Simulation summary

[DFT-r2SCAN] La3CuZn2 (Cmmm): calculated band gap = 0.00 eV
[DFT-HSE06] Rb2SnSb2Se6 (P-3): calculated band gap = 1.32 eV
[DFT-HSE06] NiS (nickel(II) sulfide) (P42/mnm): calculated band gap = 0.00 eV; vs measured: NiS (hexagonal NiAs-type, low-temperature phase, P63/mmc): band gap = 0.15 eV (single crystal, optical reflectivity)
[DFT-HSE06] ZnY4Se3 (I4/mmm): calculated band gap = 0.00 eV
[DFT-PBEsol] Pb4HgS3Se2 (I4mm): calculated band gap = 0.00 eV
[DFT-HSE06] sodalite-type WAl6Sr4O16 (I-43m): calculated band gap = 5.22 eV
[DFT-HSE06] MnHgKCl5 (C2/c): calculated band gap = 3.11 eV
[HSE12] ZnCu4Zr (F-43m): calculated band gap = 0.00 eV
[DFT-HSE06] PtTa2Se6 (C2/m): calculated band gap = 0.00 eV
[DFT-PBEsol] B20 AlPt, +3.6% axial strain along [111] at fixed cross-section: calculated band gap = 0.00 eV; vs measured: unstrained AlPt (P213): band gap = 0 eV (a metal, no gap)
[DFT-HSE06] YbYV2O8 (I-4m2): calculated band gap = 4.49 eV
[DFT-HSE06] PuTeBr (Cmcm): calculated band gap = 1.96 eV
[evGW0] YScO3 (yttrium scandate) (Pnma): calculated band gap = 7.49 eV; vs measured: YScO3 (phase not stated): band gap = 5.8 eV (film, co-sputtered on Ge)
[DFT-HSE06] TaPaBaS6 (P-31c): calculated band gap = 2.44 eV
[DFT-HSE06] CsInI4 (P21/c): calculated band gap = 3.13 eV
[DFT-r2SCAN] Pt4Ni5 (I4/mmm): calculated band gap = 0.00 eV
[DFT-r2SCAN] LaAlSi2 (P-3m1): calculated band gap = 0.00 eV
[DFT-HSE06] ZrAg2Rb2S4 (C222): calculated band gap = 2.96 eV
[DFT-HSE06] GaSc2Sb (Cmcm): calculated band gap = 0.00 eV
[DD-r2SCANH with spin-orbit coupling] beta-SeO2 (Pmc21): calculated band gap = 6.22 eV
[DD-r2SCANH] WNbAgO6 (P-421m): calculated band gap = 4.10 eV
[DFT-HSE06] CrMoAs2 (Pmc21), at 4 GPa: calculated band gap = 0.00 eV
[r2SCAN+rVV10] Cu4Y3ErGe4 (P3m1), spin-unpolarized (remark: 4f levels left out): calculated band gap = 0.00 eV
[MS0] zinc-blende tin carbide: calculated band gap = 0.65 eV